| compound | space group | system | method | remark | result | lab value |
|---|---|---|---|---|---|---|
| La₂BaSe₄ | Cmcm, #63 | at 600 K | r2SCAN+rVV10 | - | frequency below which heat is carried in 100 nm grains (50%) 59 cm-1; frequency below which heat is carried in 100 nm grains (90%) 156 cm-1 | - |
| MnCo | Pm-3m | - | r²SCAN | - | colour CIELAB (L*) 74; colour CIELAB (a*) -1; colour CIELAB (b*) -8; colour CIELAB (C*) 8 | - |
| Sn₂Pt₂NbY | Pmn2₁, #31 | negative charge carriers (e⁻) | r2SCAN with spin–orbit coupling | The undoped crystal's own electrons and holes change the coefficient by 10 μV/K or more up to 10¹⁸ per cm³ at 600 K and up to 10¹⁹ at 900 K, and the second set's often at heavier doping and lower temperature too. Those values hang on the gap, and on giving electrons and holes the same relaxation time. HSE06 gives these bands a gap of 0.93 eV | Seebeck coefficient at 900 K (doping 1e+18 per cm³) -118 μV/K; Seebeck coefficient at 900 K (doping 1e+19 per cm³) -351 μV/K; Seebeck coefficient at 900 K (doping 1e+20 per cm³) -303 μV/K; Seebeck coefficient at 900 K (doping 1e+21 per cm³) -134 μV/K | - |
| Au₅Pt₄ | I4/mmm, #139 | - | r²SCAN | - | bulk modulus 202 GPa | - |
| CuAsO3 | R-3 | - | r²SCAN | - | formation energy -1.0 eV/atom | - |
| antipolar orthorhombic zirconium dioxide | - | scandium-on-zirconium substitution (ScZr), in the growth that favours it most | r2SCAN with HSE06 band edges | - | formation energy with Fermi level at valence band top (charge -1) 2.70 eV | - |
| CsKCl₂O₈ | R3̄m, #166 | - | r²SCAN | - | field gradient Vzz (Cs) 3.06 ×10²¹ V/m²; field gradient's asymmetry (Cs) 0.00; quadrupole coupling size (Cs) 0.254 MHz; highest NQR line (Cs) 0.054 MHz; field gradient Vzz (K) -1.64 ×10²¹ V/m²; field gradient's asymmetry (K) 0.00 | - |
| β-SnS | Cmcm | - | HSE | - | electronic permittivity 15.4; refractive index 3.92; birefringence 0.901; reflectance below the gap 0.352; electronic polarisability 9.43 Å³ per formula unit | SnS (Pnma): electronic permittivity = 14 (single crystal, along c, 300 K, oscillator fit to polarised far-infrared reflectivity); SnS (orthorhombic): refractive index = 3.6 (single crystal, infrared, extrapolated to zero wavelength, excluding lattice and free-carrier parts, infrared reflection) |
| VZrO₄ | I4₁/a, #88 | - | r2SCAN+U | the magnetic order is undecided | net magnetic moment 0.2 μB/atom | - |
| NiZnO₂ | R3̄m, #166 | - | r2SCAN+U and HSE06 | - | static dielectric constant 17 | - |
| C9H3N3 | C2/c | - | r2SCAN+rVV10 | - | energy above hull 699 meV/atom; cohesive energy 5.47 eV/atom; density 1.33 g/cm³ | - |
| ZnCr2VO6 | P1 | - | r2SCAN+U | - | other spins edge below the valence band top 1.60 eV; other spins edge above the conduction band bottom 0.72 eV | - |